crystal & symmetry & method & volume [Å³/atom] & experiment \\
\hline
AgF$_{6}$KSe & P312, #149 & r2SCAN & 17.8 & - \\
thallium chromium hafnium sulfide (Tl$_{3}$Cr$_{2}$HfS$_{6}$) & C2/m, #12 & r2SCAN & 22.0 & - \\
Nb2O5 & P21/c & r2SCAN & 13.1 & Nb2O5 (C2/c): volume = 11.91 Å³/atom (diffraction) \\
Y-Pd-Ag compound YPd$_{4}$Ag & F$\bar{4}$3m, #216 & r2SCAN & 17.5 & - \\
Cl$_{6}$NO$_{2}$Sb & Cmmm, #65 & r2SCAN+D3(BJ) & 23.7 & - \\
Ti-Ni compound TiNi$_{2}$ & P6$_{3}$/mmc, #194 & MEAM (force field) & 12.8 & - \\
vacancy-ordered double perovskite rubidium hexachlorotitanate(IV) & - & HSE06 & 28.9 & volume = 27.13 Å³/atom (diffraction) \\
HfSn2PtSe8 & P2/m & PET-OMat-S+D3(BJ) (machine-learned potential) & 24.3 & - \\
bismuth indium tin bromide (BiInSn$_{2}$Br$_{8}$) & P$\bar{1}$, #2 & r2SCAN+rVV10 & 35.7 & - \\
full-Heusler TiFe2Ge & Fm-3m & PBEsol & 11.7 & - \\
Pd-In compound PdIn & R$\bar{3}$m, #166 & LDA & 17.1 & - \\
Ti-Ir-Ga compound Ti$_{5}$IrGa$_{2}$ & I4/mmm, #139 & MACE-MPA-0 (machine-learned potential) & 15.9 & - \\
Sc-Pd-Al compound Sc$_{2}$PdAl$_{6}$ & P$\bar{3}$m1, #164 & r2SCAN & 17.6 & - \\
rubidium gadolinium oxide (Rb$_{3}$GdO$_{3}$) & C2/m, #12 & r2SCAN+rVV10 & 23.5 & - \\
F$_{6}$MgSb & R$\bar{3}$, #148 & r2SCAN & 13.9 & - \\
barium praseodymium uranium arsenide (Ba$_{3}$Pr$_{2}$UAs$_{6}$) & C2/m, #12 & r2SCAN+rVV10 & 30.7 & - \\
Lu-Ir-Co-In compound LuIrCoIn & F$\bar{4}$3m, #216 & PBEsol & 16.4 & - \\
Fe2NiSi & P4/mmm & r2SCAN & 11.2 & - \\
Y2MgSiO6 & Cmc21 & r2SCAN+U & 12.8 & - \\
V-Cd-Ga compound VCd$_{3}$Ga$_{3}$ & R$\bar{3}$m, #166 & r2SCAN+SOC & 18.7 & - \\
CaGePt$_{2}$Si & P4/nmm, #129 & r2SCAN & 18.1 & - \\
RbKCu2H4 & F-43m & PBEsol & 13.9 & - \\
Ba-Rh compound Ba$_{2}$Rh$_{3}$ & P$\bar{3}$m1, #164 & r2SCAN+rVV10 & 31.2 & - \\
bismuth rhodium bromide (BiRhBr$_{6}$) & C2, #5 & r2SCAN+D3(BJ) & 31.1 & - \\